Computed values

ordered Mg0.2Cd0.8S0.2Se0.8 in R3m, No. 160 / r2SCAN / atomic volume 27.6 Å³ per atom
KBaHgBi in F-43m, No. 216 / r2SCAN+rVV10 / m*_DOS (electrons) 1.3 m_e / effective conduction band density of states (300 K) 3.5e+19 per cm³ / CB1–CB2 separation 1.13 eV / hole effective mass mp* 0.41 m_e / hole DOS mass mdh 2.1 m_e / effective DOS Nv (T = 300 K) 7.4e+19 per cm³
ordered Sr0.25Ca0.75F2 in Pm-3m, No. 221 / r2SCAN / isochoric specific heat capacity (298 K) 0.734 J g⁻¹ K⁻¹
RbPd2Te3 in R-3m / r2SCAN+rVV10 / energy above hull (E_hull) 9 meV per atom / crystal binding energy relative to isolated atoms 3.48 eV/atom / ρ_calc 6.18 g/cc / formation enthalpy with spin-orbit coupling -0.600 eV/atom
MgThSe3 in Cmcm, No. 63 / r2SCAN / energy above hull (E_hull) 10 meV per atom / crystal binding energy relative to isolated atoms 4.86 eV/atom / ρ_calc 6.68 g/cc / formation enthalpy with spin-orbit coupling -1.808 eV/atom
CdSb2 in I4122, No. 98, p-type transport / r2SCAN + spin-orbit coupling (remark: The undoped crystal's own electrons and holes change the coefficient by 10 μV/K or more up to 10¹⁸ per cm³ at 300 K, up to 10¹⁹ at 600 K and up to 10²⁰ at 900 K, and the second set's often at heavier doping and lower temperature too. Those values, of which some even have their sign reversed, hang on the gap, and on giving electrons and holes the same relaxation time. r2SCAN usually makes a gap too narrow. HSE06 gives these bands a gap of 0.34 eV) / absolute Seebeck coefficient S(T = 300 K) at doping level N = 1e+18 cm⁻³ 296 μV K⁻¹ / absolute Seebeck coefficient S(T = 300 K) at doping level N = 1e+19 cm⁻³ 231 μV K⁻¹ / absolute Seebeck coefficient S(T = 300 K) at doping level N = 1e+20 cm⁻³ 176 μV K⁻¹ / absolute Seebeck coefficient S(T = 300 K) at doping level N = 1e+21 cm⁻³ 70 μV K⁻¹
ordered ZrCuSn0.5Si0.5As in P-4m2, No. 115 / r2SCAN / electron occupation of the 4d subshell per zirconium atom 3.2 / EF-referenced center of mass of the occupied Zr 4d partial DOS -3.01 eV / electron occupation of the 3d subshell per copper atom 9.7 / EF-referenced center of mass of the occupied Cu 3d partial DOS -3.75 eV / electron occupation of the 5s subshell per tin atom 1.2 / EF-referenced center of mass of the occupied Sn 5s partial DOS -8.38 eV
HfTcB2 in Pnma, No. 62 / r2SCAN / atomic volume 11.4 Å³ per atom
orthorhombic Sb2Se3, +2% strain applied along the [001] axis / HSE06+D3 (remark: without LO-TO splitting) / highest optical phonon frequency at Γ 242 cm⁻¹; vs measured: unstrained Sb2Se3 (orthorhombic Pbnm, Pnma): highest zone-centre phonon = 213.3 cm⁻¹ (single crystal, Raman spectroscopy)
Cu3GeS4 in P-43m, No. 215 / r2SCAN+rVV10 / G 11 GPa / elastic modulus 29 GPa
CaSe3 in Aea2, No. 41 / MACE-MPA-0 (machine-learned potential) / softest optical mode frequency at q = 0 (negative if unstable) -50.09 cm⁻¹
vanadium–aluminum antimonide (110) interface / r2SCAN / interface energy 0.856 J/m2
PdTi3S6 in R-3, No. 148 / r2SCAN / average Bader volume per Pd atom 15.7 Å^3 / average Bader volume per Ti atom 8.9 Å^3 / average Bader volume per S atom 23.1 Å^3
BeGeSb2 in I-42d, No. 122 / r2SCAN+rVV10 / bulk modulus B 60 GPa
tantalum–aluminum arsenide (001) interface / r2SCAN / interface energy 0.92 J/m2
Ta5Nb2W in Pbam, No. 55 / r2SCAN / imaginary part of the interband dielectric function at 3 eV 17 / imaginary part of the interband dielectric function at 5 eV 15
ScNiGa in P-62m, No. 189, -3% strain applied along the [1-100] axis / PET-OMat-S (machine-learned potential) / elastic strain energy 4.818 meV per atom / σ_uniaxial (tensile > 0) -3.162 GPa
Ca4InSnP2 in Amm2 / r2SCAN+rVV10 / average Bader volume per Ca atom 15.3 Å^3 / average Bader volume per In atom 41.8 Å^3 / average Bader volume per Sn atom 46.0 Å^3 / average Bader volume per P atom 38.3 Å^3
cubic iron(100)/cubic magnesium oxide (100) interface / r2SCAN+rVV10 (remark: this method failed a lab check: work of separation) / work of separation W_sep 2.01 J/m2
β-CaP2O6 / r2SCAN / energy above hull (E_hull) 0.0 meV per atom / crystal binding energy relative to isolated atoms 5.60 eV/atom / ρ_calc 2.86 g/cc; vs measured: density = 2.872 g/cm³ (monoclinic, crystalline polyphosphate fibre)
V2MoO8 in Cmm2, No. 35 / r2SCAN+rVV10 / electric field gradient Vzz at V -1.86 ×10²¹ V/m² / η of the EFG at V 0.37 / abs(CQ) for V 2.34 MHz / max. NQR freq. (V) 0.493 MHz / electric field gradient Vzz at Mo 12.9 ×10²¹ V/m² / η of the EFG at Mo 0.18
Fe8Co2Si in C2/m / r2SCAN / largest atom-resolved magnetic moment 2.83 Bohr magnetons / magnetization 2.25 T / unsigned degree of spin polarisation at EF 31 % / energy gain of the FM state over the most stable alternative spin configuration 57 meV per magnetic atom
Sr2MgZn in P4/mmm / r2SCAN / electric field gradient Vzz at Sr -0.29 ×10²¹ V/m² / η of the EFG at Sr 0.00 / abs(CQ) for Sr 2.13 MHz / max. NQR freq. (Sr) 0.355 MHz / electric field gradient Vzz at Mg -0.14 ×10²¹ V/m² / η of the EFG at Mg 0.00
ErTi2Ga4 in I4/mmm, No. 139 / r2SCAN / ħω_p (intraband, unscreened) 2.80 eV / lowest principal unscreened plasma frequency 2.59 eV / lowest bulk plasmon energy 15.37 eV / total solar absorptance of an opaque surface 47 % / luminous transmittance of a 10 nm thick film 23 % / bandwidth of hyperbolic dispersion 0.00 eV